{"formula": "SrHgS2", "sg": "R-3m", "xc": "HSE06 hybrid DFT", "energy of formation [eV/atom]": -1.28}
{"formula": "orthorhombic CsLiO", "sg": "Cmce, no. 64", "xc": "r2SCAN+rVV10", "energy of formation [eV/atom]": -1.57}
{"formula": "DyHfN2", "sg": "R-3m", "xc": "r2SCAN meta-GGA", "energy of formation [eV/atom]": -2.01}
{"formula": "orthorhombic Ge6MoW2", "sg": "C222, no. 21", "xc": "r2SCAN meta-GGA", "energy of formation [eV/atom]": 0.13}
{"formula": "CaTiVCoCu", "sg": "Imma", "xc": "r2SCAN meta-GGA", "energy of formation [eV/atom]": -0.16}
{"formula": "MnPd7", "sg": "Cmmm", "xc": "PET-OMat-S (machine-learned potential)", "energy of formation [eV/atom]": -0.14}
{"formula": "orthorhombic Ni2Sn2TaY", "sg": "Pmn2_1, no. 31", "xc": "r2SCAN meta-GGA", "energy of formation [eV/atom]": -0.53}
{"formula": "trigonal GaO6SrTe", "sg": "P-31c, no. 163", "xc": "r2SCAN meta-GGA", "energy of formation [eV/atom]": -1.77}
{"formula": "rhombohedral CoMn7", "sg": "R-3m, no. 166", "xc": "r2SCAN meta-GGA", "energy of formation [eV/atom]": 0.16}
{"formula": "triclinic Li4SSe3Sn2Te2", "sg": "P1, no. 1", "xc": "r2SCAN meta-GGA", "energy of formation [eV/atom]": -0.89}
{"formula": "hexagonal In5Sb", "sg": "P-62m, no. 189", "xc": "r2SCAN meta-GGA", "energy of formation [eV/atom]": 0.06}
{"formula": "orthorhombic InSi3Y4", "sg": "Pmm2, no. 25", "xc": "r2SCAN meta-GGA", "energy of formation [eV/atom]": -0.79}
{"formula": "tetragonal PSeU", "sg": "P4/nmm, no. 129", "xc": "BEEF-vdW", "energy of formation [eV/atom]": -1.06}
{"formula": "tetragonal F2MnO", "sg": "P4/mmm, no. 123", "xc": "RPA@r2SCAN", "energy of formation [eV/atom]": -1.92}
{"formula": "triclinic Ag6BiF12", "sg": "P-1, no. 2", "xc": "r2SCAN meta-GGA", "energy of formation [eV/atom]": -1.52}
{"formula": "Pb2TiO(AsO4)2", "sg": "P21/c", "xc": "r2SCAN meta-GGA", "energy of formation [eV/atom]": -1.84}
{"formula": "rhombohedral C3Ge4PbTa6", "sg": "R3m, no. 160", "xc": "DFT (PBEsol)", "energy of formation [eV/atom]": 0.50}
{"formula": "Mg2Cd2TeSe3", "sg": "C2", "xc": "r2SCAN+rVV10", "energy of formation [eV/atom]": -1.00}
{"formula": "tetragonal AgHfZr", "sg": "P4/nmm, no. 129", "xc": "DFT-LDA", "remark": "doubtful: it includes the strain energy of another functional's geometry", "energy of formation [eV/atom]": -0.12}
{"formula": "cubic CaLi2", "sg": "Fd-3m, no. 227", "xc": "r2SCAN meta-GGA", "energy of formation [eV/atom]": -0.02, "experiment": "CaLi2 (P63/mmc): formation enthalpy -8.099 kJ/mol (solution calorimetry in liquid Al)"}
{"formula": "tetragonal Au4Ni4Zr", "sg": "I4/mmm, no. 139", "xc": "r2SCAN meta-GGA", "energy of formation [eV/atom]": -0.09}
{"formula": "monoclinic Pd5Te7", "sg": "C2/m, no. 12", "xc": "r2SCAN meta-GGA", "energy of formation [eV/atom]": -0.25}
{"formula": "tetragonal Au2KSbSe4", "sg": "I-42m, no. 121", "xc": "r2SCAN meta-GGA", "remark": "doubtful: it relaxed to a cell whose proportions differ from the given one's by over 8%", "energy of formation [eV/atom]": -0.30}
{"formula": "tetragonal Cl2F5Mn2Rb3", "sg": "I4/mmm, no. 139", "xc": "r2SCAN+U", "energy of formation [eV/atom]": -2.74}